Calculated properties

formula; space group; functional; cell volume per atom [Å³ per atom]; measured
Ca2Ag2Pb; Immm; DFT (r2SCAN); 25.7; -
trigonal AgP2RhSe6; No. 163; r2SCAN+rVV10; 23.1; -
hexagonal NaNbSe2; No. 194; optB86b-vdW; 20.3; volume 20.10 Å³/atom (diffraction)
AlWCl8; Cmcm; r2SCAN+U+rVV10; 26.2; -